Simulation summary

| formula | space group | system | method | result | experiment |
|---|---|---|---|---|---|
| PdPtGeSi | No. 6 | uniaxial strain ε = +1% along [001] | rSCAN | mean density of states in a window of roughly ±0.2 eV centred on EF 0.254 states/eV per atom | - |
| Pb2MgB2O6 | No. 15 | - | DFT-r2SCAN | volume per atom 12 A^3/atom | - |
| TiCrSn2O8 | Immm | - | DFT-r2SCAN | volume per atom 11 A^3/atom | - |
| W2NbGe2Si4 | No. 42 | manganese dopant on a niobium site, 1-in-4 replacement | DFT-PBEsol | ΔE_sub 1.0 eV | - |
| stannite GaZn2CuSe4 | - | - | Boltzmann equation in the hybrid HSE06 | relative coherence contribution to the lattice thermal conductivity at room temperature (BTE, HSE06) 1.93 %; κL,max/κL,min at room temperature (HSE06, BTE) 1.14; lattice thermal conductivity along the least conductive direction at room temperature (BTE, HSE06) 8.12 W/mK; average phonon linewidth as a percentage of frequency at room temperature from a BTE calculation at the HSE06 level 1.43 %; average lattice thermal conductivity at room temperature (HSE06) 8.5 W/mK | - |
| alpha-cadmium diphosphide | - | - | Boltzmann equation in the hybrid HSE06 | relative coherence contribution to the lattice thermal conductivity at room temperature (BTE, HSE06) 0.52 %; κL,max/κL,min at room temperature (HSE06, BTE) 1.15; lattice thermal conductivity along the least conductive direction at room temperature (BTE, HSE06) 9.68 W/mK; average phonon linewidth as a percentage of frequency at room temperature from a BTE calculation at the HSE06 level 0.99 %; average lattice thermal conductivity at room temperature (HSE06) 10.2 W/mK | CdP2 (P43212): thermal conductivity 15 W/(m K) (single crystal, 300 K) |
| RuNbGe | No. 189 | - | DFT-r2SCAN | theoretical bandgap energy 0.0 eV | - |
| Fm-3m Au(110) on Fm-3m ZrO2(110) | - | - | r2SCAN+rVV10 | shortest interatomic distance across the interface 2.29 angstrom; interfacial dipole shift 1.35 eV | - |
| Nb4Pt5Sn5 | I-4 | neutral Sn vacancy (4-fold site), 28-atom cell, from the pure elements | DFT-r2SCAN | defect formation energy 4.6 eV | - |
| Zn5Pt3Ba2 | No. 72 | - | DFT-r2SCAN | Vzz(Ba) 1.30 ×10²¹ V/m²; magnitude of CQ(Ba) 7.42 MHz; highest nuclear quadrupole resonance frequency of barium 3.75 MHz | - |
| antifluorite magnesium germanide | - | nitrogen dopant on a germanium site | r2SCAN with HSE06 band edges | transition level ε(+/0) measured from the VBM 0.41 eV; transition level ε(+/0) measured down from the CBM 0.11 eV | - |
| C3H10NO5P | No. 14 | - | r2SCAN+rVV10 | CBM effective mass 5.10 m₀ | - |